Simulation summary

Formula; Space group; Method; Remark; Result; measured
cesium silver sulfide (Cs3AgS2); R-3c; r²SCAN+rVV10; -; E_form -1.06 eV atom⁻¹; -
sodium strontium iridium oxide (Na3Sr2IrO6); C2/m; r²SCAN; -; "ρ_calc 5.28 g cm⁻³; formation energy with respect to competing phases 55 meV per atom; atomization energy per atom 4.50 eV atom⁻¹"; -
hafnium zirconium aluminum nitride (Hf2ZrAlN); Cmcm; r²SCAN; -; magnetization M 0.00 μB/atom; -
cubic BaFeO3; Pm-3m; r²SCAN+U; -; "maximum on-site magnetic moment 3.60 μB; magnetisation μ_0M 0.75 T; magnitude of the spin polarisation P at the Fermi energy 62 %; energy of the lowest non-ferromagnetic order relative to the ferromagnetic state 30 meV per magnetic atom"; saturation moment per atom 0.7 μB (cubic perovskite, powder, in a saturating field, magnetisation)
gallium scandium nitride (GaScN2); R-3m; GGA-PBEsol; -; "lowest zone-center optical phonon frequency (negative if imaginary) 109.4 cm^-1; isotropic average of the lattice thermal conductivity tensor at room temperature 4.678 W/m·K; κ_L perpendicular to c at room temperature 5.598 W/m·K; lattice contribution to the c-axis thermal conductivity at room temperature 2.839 W/m·K; lattice thermal conductivity (κ_xx + κ_yy + κ_zz)/3 at room temperature with one isotope per element 4.686 W/m·K"; -
scandium manganese hydride (ScMnH4); P4/mmm; r²SCAN; -; magnetization M 0.00 μB/atom; -
Pb2CoWO6; C2/m; r²SCAN; -; E_form -1.69 eV atom⁻¹; -
CdZn(SeCN)4; I-4; r²SCAN; without LO-TO splitting; highest Γ-point phonon frequency 2215 cm^-1; -